DFT results

Task: estimate the rev-vdW-DF2 result for TaWSe$_4$ (P$\bar{6}$m2).
Answer: volume 21.3 Å³/atom

Q: What does r2SCAN meta-GGA give for Fr$_3$Mg$_2$H$_7$ (I4/mmm)?
A: The volume is 18.7 Å³/atom.

Q: What does DFT-LDA give for body-centered cubic SF$_6$ (at 4 GPa) (remark: doubtful: the pseudopotential, basis or grid may have caused an error)?
A: The volume is 11.0 Å³/atom.
Experimentally, SF6 (C2/m) at ambient pressure has a volume of 12.64 Å³/atom (diffraction).

Q: What does r2SCAN meta-GGA give for ScCuGa$_5$ (P4/mmm)?
A: The volume is 16.6 Å³/atom.

Task: estimate the r2SCAN meta-GGA result for fcc Rb.
Answer: volume 95.3 Å³/atom
In the lab, Rb (Im-3m) shows a volume of 88.70 Å³/atom (90 K, diffraction).

Q: What does r2SCAN0 give for HgSiO3 (R-3)?
A: The volume is 16.7 Å³/atom.

Task: estimate the r2SCAN+rVV10 result for LaPS$_4$ (P2$_1$/m).
Answer: volume 25.1 Å³/atom

Task: estimate the r2SCAN meta-GGA result for polydymite (Ni$_3$S$_4$).
Answer: volume 14.9 Å³/atom
Experiment gives it a volume of 16.05 Å³/atom (diffraction).

Q: What does r2SCAN meta-GGA give for Sr$_6$RhPd$_2$ (P2$_1$/c)?
A: The volume is 35.3 Å³/atom.

Q: What does r2SCAN meta-GGA give for Y$_2$CoB$_{10}$ (Pbam)?
A: The volume is 9.7 Å³/atom.

Q: What does PET-MAD-S 1.6 (machine-learned potential) give for SrMgZn3 (I-4m2)?
A: The volume is 21.7 Å³/atom.

Q: What does r2SCAN meta-GGA give for KSn (I4$_1$/acd)?
A: The volume is 38.3 Å³/atom.
Experimentally, it has a volume of 37.93 Å³/atom (295 K, diffraction).

Task: estimate the HSE06 hybrid DFT result for CaPd$_3$O$_6$ (Cmmm).
Answer: volume 11.4 Å³/atom

Q: What does HSE06+D3 give for Au2N2C2SO (Pm) (+2% biaxial strain in the (001) plane)?
A: The volume is 19.5 Å³/atom.

Q: What does r2SCAN+rVV10 give for C$_{12}$H$_{10}$Br$_2$HgN$_2$ (P$\bar{1}$)?
A: The volume is 11.7 Å³/atom.

Task: estimate the r2SCAN meta-GGA result for SrCa(O$_2$)$_2$ (C2).
Answer: volume 13.8 Å³/atom

Q: What does HSE06 hybrid DFT give for CaYC4 (Cmmm) (+1% uniaxial strain along [001])?
A: The volume is 14.6 Å³/atom.

Task: estimate the r2SCAN meta-GGA result for TaNb$_2$ (Cmmm).
Answer: volume 18.0 Å³/atom

Q: What does r2SCAN+rVV10 give for Y$_6$As$_2$TeSe$_3$ (C2/m)?
A: The volume is 24.8 Å³/atom.

Q: What does r2SCAN meta-GGA give for Ra$_2$InO$_3$Cl (P4/nmm)?
A: The volume is 20.5 Å³/atom.

Q: What does r2SCAN meta-GGA give for Cu$_2$AuF$_6$ (C2/c)?
A: The volume is 14.1 Å³/atom.

Q: What does HSE06 hybrid DFT give for BaAsO$_3$ (Fm$\bar{3}$m)?
A: The volume is 12.9 Å³/atom.

Q: What does HISS give for TaVIr$_2$O$_8$ (Immm)?
A: The volume is 10.6 Å³/atom.

Task: estimate the r2SCAN meta-GGA result for V6NiRh5 (Immm).
Answer: volume 13.2 Å³/atom

Q: What does HSE06+D3(BJ) give for Zr$_6$Se$_3$S (Amm2)?
A: The volume is 19.6 Å³/atom.

Q: What does r2SCAN meta-GGA give for Ba$_3$CdRu$_2$O$_9$ (P6$_3$/mmc)?
A: The volume is 14.6 Å³/atom.

Q: What does r2SCAN meta-GGA give for Sc$_2$Ni$_5$B$_4$ (C2)?
A: The volume is 10.4 Å³/atom.

Task: estimate the rev-vdW-DF2 result for rhombohedral Bi2Se3 (R-3m).
Answer: volume 29.0 Å³/atom
In experiments on it, the volume is 28.38 Å³/atom (diffraction).

Task: estimate the SCAN result for AuCu3-type YPd$_3$.
Answer: volume 17.0 Å³/atom
In the lab, YPd3 (Pm-3m) shows a volume of 16.83 Å³/atom (diffraction).

Task: estimate the r2SCAN meta-GGA result for ScPd$_2$Sb (Pmmn).
Answer: volume 17.7 Å³/atom

Q: What does r2SCAN meta-GGA give for Ag$_2$Sc$_2$NpS$_6$ (C2/m)?
A: The volume is 22.2 Å³/atom.

Task: estimate the r2SCAN meta-GGA result for Ca$_2$BAsN$_4$ (I$\bar{4}$).
Answer: volume 11.2 Å³/atom